HSE06 gives SrCaNH in F-43m a calculated band gap of 2.37 eV.

DD-r²SCANH predicts that bridgmanite (magnesium metasilicate) has an excess of the least direct gap over the band gap by DD-r2SCANH of 0.07 eV.

r²SCAN predicts that BAsF6 in R-3 has a net magnetic moment of 0.00 μB per atom.

HSE06 gives Li8SiO6 in Cm a formation energy of -2.19 eV per atom.

r²SCAN with independent particles and G0W0's gap, where absorption reaches 1 per μm gives SrSn4Ta4O15 in P-3m1 (gap: G0W0, wavelength: 285, thickness: 500) (remark: 0.42 eV above the gap) a photon energy at which absorption reaches 1 per μm of 3.92 eV.

HSE06 predicts that K2ZnI4 in P21/m has a calculated band gap of 4.19 eV.

PBEsol predicts that TiPt2Al in P4mm has a resistivity times mean free path, ρλ (mean over directions) of 17.20 10⁻¹⁶ Ω m², a resistivity times mean free path, ρλ (in the basal plane) of 23.87 10⁻¹⁶ Ω m², a resistivity times mean free path, ρλ (along c) of 11.04 10⁻¹⁶ Ω m² and a Poisson's ratio (Hill average) of 0.380.

r²SCAN predicts that Cs2AgIrO5 in Fmm2 has a volume of 20.4 Å³ per atom.

r²SCAN gives Hf3TaC4 in Pm-3m a calculated band gap of 0.00 eV.

LDA gives CsCl-type LiAg in Pm-3m (+2% biaxial strain parallel to (110)) a density of states within about 0.2 eV of the Fermi level of 0.290 states/eV per atom, a mean Fermi velocity of 10.16 10⁵ m/s, a Drude plasma energy (mean over directions) of 7.788 eV, a resistivity times mean free path, ρλ (mean over directions) of 9.142 10⁻¹⁶ Ω m², an energy relative to the unstrained cell of 2.434 meV/atom and a mean in-plane stress, positive in tension of 1.549 GPa.

HSE06 gives Ru2TiSi in Fm-3m a calculated least direct gap of 1.26 eV.

PBEsol gives strontium hexaboride in Pm-3m a formation energy of -0.44 eV per atom. Measurements on it find a formation enthalpy of -50.4 kcal/mol, or -0.312 eV/atom (298 K).

PET-OMat-S (machine-learned potential) gives GaAlN2 in P4/mmm (+1.5% [110] uniaxial strain) a volume of 9.2 Å³ per atom.

r²SCAN predicts that BaSnN2 in P63/mmc has a formation energy of -0.25 eV per atom.

r²SCAN predicts that HfPtGe in Pnma has a volume of 16.8 Å³ per atom.

r²SCAN predicts that LiNi2TiO6 in R3 has a formation energy of -1.76 eV per atom.

r²SCAN predicts that Sn2SeS in R3m has a mean electron effective mass of 0.20 electron masses.

r²SCAN predicts that Be9Al2As8 in P-4 has a net magnetic moment of 0.00 μB per atom.

r²SCAN+rVV10 gives TiMnNiSb in P4/nmm a formation energy of -0.33 eV per atom.

r²SCAN+rVV10 predicts that CsAuBrCl2 in I4/mmm has a density of 5.20 g/cm³, an energy above competing phases of 14 meV/atom and a cohesive energy of 2.92 eV/atom.

r²SCAN predicts that rubidium chromate in Pnma has a volume of 18.5 Å³ per atom. In experiments on it, the volume is 18.45 Å³/atom (293 K, diffraction).

PBE gives lanthanum sulfide bromide in P4/nmm a formation energy of -2.10 eV per atom.

r²SCAN gives TmRuGa3 in Pm-3m a density of 9.40 g/cm³, an energy above competing phases of -10 meV/atom and a states at Fermi level of 0.342 per eV per atom.

r²SCAN+rVV10 with independent particles and HSE06's gap, at long wavelengths predicts that Y6Cu3I25 in Cm (gap: HSE06, wavelength: 589, thickness: 500) has a long-wave refractive index by independent particles of 2.14 and a long-wave birefringence by independent particles of 0.203.

PBE gives NaBaPt (3 3 1) in F-43m a surface energy of 0.36 J/m².

rev-vdW-DF2 predicts that Ca2Zr2Se3Te3 in Amm2 (fixed Pb2Zr2Se3Te3 cell) has a mean distance to the nearest neighbour of 2.808 Å and a mean distance from the Ca site to its 2 nearest neighbours of 2.988 Å.

HSE06@PBE predicts that cristobalite-type boron phosphate (pressure: 16 GPa) has a calculated band gap of 9.91 eV.

an independent-particle absorption spectrum (r²SCAN+rVV10, shifted to HSE06's gap) gives RbCuThTe3 in Cmcm (gap: HSE06, wavelength: 589, thickness: 500) a calculated height of the onset of absorption above the band gap of 0.47 eV, a spread of the onset of absorption between polarisations of 0.55 eV, an absorption coefficient at 589 nm of 0.66 per μm, a limiting solar efficiency of a film 500 nm thick of 17.2 %, a refractive index at 589 nm of 3.09 and a birefringence at 589 nm of 0.374.

rSCAN gives Al2AsSb in P-4m2 (+2% biaxial strain parallel to (001)) a lowest optical phonon at the zone centre (negative if imaginary) of 89.10 cm⁻¹.

r²SCAN+rVV10 predicts that SrFeSiO4 in I-4 has a density of 4.11 g/cm³ and a cohesive energy of 5.96 eV/atom.

r²SCAN+rVV10 gives Ti2NbAu in P42/mmc a density of 9.55 g/cm³, an energy above competing phases of 14 meV/atom, a cohesive energy of 5.42 eV/atom and a states at Fermi level of 0.63 per eV per atom.

PET-OMat-S+D3(BJ) (machine-learned potential) predicts that a two-dimensional crystal of antimony(III) selenide in Pnma (3-layer slab) has a cleavage energy of 0.53 J/m².